Simulation summary

- RbNpSn<sub>2</sub>Br<sub>8</sub> (P2/m): r²SCAN+U Np local moment 3.78 μB
- C<sub>8</sub>H<sub>14</sub>CuO<sub>12</sub> (P2<sub>1</sub>): r²SCAN+rVV10 Cu local moment 0.72 μB
- Ca2Ag2F7 (C2/m): r²SCAN Ag local moment 0.29 μB
- weberite-type Ag<sub>2</sub>NiCrF<sub>7</sub> (Imma): r²SCAN+U Ni local moment -1.74 μB, Cr local moment 2.39 μB
- CeOsGeH2 (Cmcm, No. 63): r²SCAN Ce local moment 0.77 μB
- Cs<sub>3</sub>AmF<sub>8</sub> (I4/mmm): r²SCAN Am local moment 3.82 μB
- K<sub>2</sub>TlGdI<sub>6</sub> (C2): r²SCAN+rVV10 Gd local moment 7.01 μB
- SrFeTeO<sub>6</sub> (C2): r²SCAN+U Fe local moment 3.40 μB
- NbNi9Al2 (P4/mmm): r²SCAN Nb local moment -0.03 μB
- Ca<sub>2</sub>MnCu<sub>3</sub>Ge<sub>4</sub> (P-4m2): r²SCAN Mn local moment 3.59 μB
- Mn<sub>2</sub>FeNiN (P4/mmm): r²SCAN Mn local moment 3.13 μB, Fe local moment 2.71 μB, Ni local moment 0.80 μB
- KNa2CeI6 (R3, No. 146): r²SCAN+U Ce local moment 1.03 μB
- C<sub>6</sub>H<sub>12</sub>CuN<sub>2</sub>O<sub>8</sub> (Fdd2): r²SCAN+rVV10 Cu local moment 0.70 μB
- Cu<sub>3</sub>FeCmTi<sub>3</sub>O<sub>12</sub> (R-3): r²SCAN+U Cu local moment -0.64 μB, Fe local moment 3.99 μB, Cm local moment m<sub>Cm</sub> 6.60 μB
- YNpBr<sub>6</sub> (C2): r²SCAN+rVV10 Np local moment 3.75 μB
- CsPa<sub>2</sub>O<sub>6</sub> (Fd-3m): r²SCAN Pa local moment 0.04 μB, O local moment 0.15 μB
- CeCoGe (P4/nmm): r²SCAN Ce local moment -0.84 μB, Co local moment 1.26 μB [measured: ordered moment 0.38 μB (for Ce, 1.5 K, neutron powder diffraction)]
- Y<sub>3</sub>MgFe<sub>8</sub> (R3m): r²SCAN Mg local moment -0.20 μB
- Hf2Fe2Co5 (Fmmm): r²SCAN Hf local moment -0.33 μB, Fe local moment 2.59 μB
- CoRh<sub>4</sub>Al<sub>5</sub> (P4/mmm): r²SCAN Co local moment 0.73 μB
- C<sub>2</sub>H<sub>6</sub>O<sub>6</sub>P<sub>2</sub>Pu (P2<sub>1</sub>/c): r²SCAN+rVV10 Pu local moment 3.54 μB
- Cs<sub>6</sub>PaO<sub>6</sub> (R-3): r²SCAN+rVV10 Pa local moment 0.06 μB, O local moment 0.15 μB
- cubic Laves phase TiCo<sub>2</sub>: r²SCAN Ti local moment -0.65 μB, Co local moment 1.54 μB
- MnCo<sub>3</sub> (P4/mmm): r²SCAN Mn local moment 3.36 μB [measured: Co0.75Mn0.25 (alloy, Fm-3m): ordered moment 0.21 μB (for Mn, average moment)]
- Ba<sub>5</sub>InSi<sub>2</sub> (I4/mcm): r²SCAN In local moment 0.43 μB
- C<sub>3</sub>H<sub>7</sub>O<sub>8</sub>Yb (P-1): r²SCAN+rVV10 Yb local moment 0.94 μB
- SrPu(PO4)2 (C2/m): r²SCAN Pu local moment 3.55 μB
- CsNiPaS3 (P21/m): r²SCAN+rVV10 Ni local moment -0.22 μB, Pa local moment 0.23 μB
- Ni4N (Pm-3m): r²SCAN N local moment 0.07 μB
- Sr<sub>4</sub>Ca<sub>4</sub>Mn<sub>7</sub>FeO<sub>24</sub> (Cm): r²SCAN+U Fe local moment 3.42 μB
- RbNi2F6 (Fd-3m): r²SCAN+U Ni local moment 1.44 μB
- Cu2MnTe4 (Imma): r²SCAN Mn local moment 3.73 μB